Simulation summary

Formula  Symmetry  Method  Volume [Å³ per atom]  measured
L12 TaRh3  -  HSE06 hybrid DFT  14.2  volume = 14.38 Å³/atom (diffraction)
Zn4STe3  #121  DFT (PBEsol)  25.5  -
Cu2Be2O5  P-3m1  r2SCAN meta-GGA  8.5  -
Rh6NiCu  #12  DFT (PBEsol)  12.9  -